Computed values

compound  space group  system  theory  result  experiment
CuHgSeI  P3m1  -  r2SCAN+rVV10  magnetization M 0.00 μB per atom  -
rhombohedral Be₂BC  R-3m, rhombohedral  -  r2SCAN+rVV10  average volume per atom 6.7 Å3/atom  -
monoclinic Pt₂H  Cm, monoclinic  NSP calculation  r2SCAN+rVV10  formation energy from the elements 0.06 eV per atom  -
L12 lanthanum tristannide  -  -  r2SCAN meta-GGA  B0 59 GPa  bulk modulus 51.5 GPa (295 K, from elastic constants of the neutron phonon dispersion)